Simulation summary

ZnHgSi2P4 (space group No. 82) | PET-MAD-S 1.6+D3(BJ) (machine-learned potential) | lowest optical phonon at the zone centre (negative if imaginary) 65.69 cm⁻¹ | mean lattice thermal conductivity at 300 K 7.582 W/(m K) | lattice thermal conductivity across the c axis at 300 K 7.994 W/(m K) | lattice thermal conductivity along the c axis at 300 K 6.757 W/(m K) | mean lattice thermal conductivity at 300 K with a single isotope of each element 7.785 W/(m K)
Ga2Ni3Zr (space group No. 194) | DFT (r2SCAN) | bulk modulus 168 GPa
ZnRh4Sc3 (11-23) surface (space group No. 166) | DFT (r2SCAN) | work function 3.79 eV
Mo3Nb (space group No. 123) | TM | density of states within about 0.4 eV of the Fermi level 0.536 states/eV per atom
NiGa2S4 (space group P-3m1) | hybrid DFT (HSE06) | calculated layer band gap 2.25 eV
chalcopyrite copper indium disulfide (space group No. 122), +3% biaxial strain parallel to (001) | HSEsol | calculated band gap 0.99 eV [experimental value: unstrained CuInS2 (chalcopyrite, I-42d): band gap 1.6 eV (single crystal, optical absorption)]
tetradymite-type Hf2PTe2 | DFT (r2SCAN) | resistivity at 300 K (a) 30 μΩ cm | resistivity at 300 K (c) 260 μΩ cm
GaNbO4 (gallium orthoniobate) (space group No. 12) | DFT (r2SCAN) | volume 12.4 Å³ per atom [experimental value: GaNbO4 (C2): volume 12.59 Å³/atom (diffraction)]
InMgCuTe3 (space group No. 8) | r2SCAN + SOC (remark: The undoped crystal's own electrons and holes change the coefficient by 10 μV/K or more up to 10¹⁸ per cm³ at 900 K, and the second set's often at heavier doping and lower temperature too. Those values hang on the gap, and on giving electrons and holes the same relaxation time. r2SCAN usually makes a gap too narrow. HSE06 gives these bands a gap of 1.24 eV) | undoped Seebeck coefficient (best conducting, 600 K) -239 μV/K | undoped Seebeck coefficient (best conducting, 900 K) -180 μV/K | undoped Seebeck coefficient (second, 600 K) -450 μV/K | undoped Seebeck coefficient (second, 900 K) -288 μV/K | undoped Seebeck coefficient (third, 600 K) -610 μV/K | undoped Seebeck coefficient (third, 900 K) -410 μV/K
TlEuC2O6 (space group No. 15) | DFT (r2SCAN) | net magnetic moment 0.60 μB per atom
PdRh2Mg6 (space group No. 164) | DFT (r2SCAN) | field gradient Vzz (Rh) -1.20 ×10²¹ V/m² | field gradient's asymmetry (Rh) 0.00 | field gradient Vzz (Pd) 1.24 ×10²¹ V/m² | field gradient's asymmetry (Pd) 0.00 | quadrupole coupling size (Pd) 19.8 MHz | highest NQR line (Pd) 5.94 MHz
Fe6GeO8 (space group No. 225), 6 GPa | hybrid DFT (HSE06) | largest spin moment on one atom 2.011 μB
Si5CGe4 (space group No. 119) | HSE03 | lowest optical phonon at the zone centre (negative if imaginary) 82.91 cm⁻¹
Sn5GaMn6Zr (space group No. 187) | DFT (r2SCAN) | mean Bader charge (Zr) 1.39 e | mean Bader charge (Mn) 0.25 e | mean Bader charge (Ga) -0.60 e | mean Bader charge (Sn) -0.45 e
Ga4InCd3Zn4 (space group No. 107) | PET-MAD-S 1.6 (machine-learned potential) | highest zone-centre vibration of the computed cell 203.9 cm⁻¹ | energy of mixing from ZnInGa and ZnCdGa in the P4/nmm structure 2.915 meV/atom
CaMgO2 (space group Pnma) | DFT (r2SCAN) | formation energy -2.99 eV per atom
Y2CoAuAl4 (space group Amm2) | DFT (r2SCAN) | mean Bader charge (Y) 1.62 e | mean Bader charge (Co) -3.17 e | mean Bader charge (Au) -3.49 e | mean Bader charge (Al) 0.86 e
Zn8S4Se3Te (space group No. 25), Se_S^{0} center (site 2 of 2), 32-atom supercell | hybrid DFT (HSE06) | mean outward shift of the defect site's first shell of neighbours 0.086 Å | largest shift of a host atom 0.099 Å
NbS2H (space group No. 160), freestanding sheet, 1-layer | DFT (r2SCAN) | surface electron affinity 4.26 eV
Sn2MgTe4 (space group No. 12) | hybrid DFT (HSE06) | calculated band gap 0.25 eV
CuSmP2 (space group No. 139) | DFT (r2SCAN) | bulk modulus 109 GPa
NbK6As3O (space group No. 198), Va_Nb^{0} center, at the Nb-rich extreme | r2SCAN+rVV10 (remark: ends as As on Nb's site beside a vacancy of As) | formation energy 4.35 eV
AgSc5S8 (space group No. 216) | B1WC | calculated band gap 2.43 eV
Rh5Ni4 (space group No. 139) | DFT (r2SCAN) | magnetisation 0.79 T | spin polarisation at Fermi level -9 %
HfRhAl (space group Pnma) | DFT (r2SCAN) | states at the Fermi level 0.37 per eV per atom
Sc3Ga4Al2 (space group C2/m) | DFT (r2SCAN) | mean Bader basin volume (Sc) 12.1 Å³ | mean Bader basin volume (Ga) 24.1 Å³ | mean Bader basin volume (Al) 13.2 Å³
Ge4S3Se3Te2 (space group No. 156), same cell size and shape as Sn4S3Se3Te2 | DFT (LDA) | density of states within about 0.4 eV of the Fermi level 0.667 states/eV per atom
SrZnOTe (space group P212121) | hybrid DFT (HSE06) | calculated band gap 2.99 eV
WO2 (space group P42/mnm), neutral O vacancy, O-rich | r2SCAN+U | formation energy 6.08 eV
Ru3Mo (space group No. 187), Mo_Ru–Ru_Mo double antisite, charge: 0 | DFT (r2SCAN) | energy to exchange two nearby atoms -0.90 eV
LaGaOS2 (space group Pbcm), (010) surface, ending in S over La, from the bulk band edges | DFT (r2SCAN) | surface electron affinity 3.69 eV
IrSb2 (space group No. 14) | HSE06 + SOC | undoped Seebeck coefficient (600 K) 259 μV/K | undoped Seebeck coefficient (900 K) 161 μV/K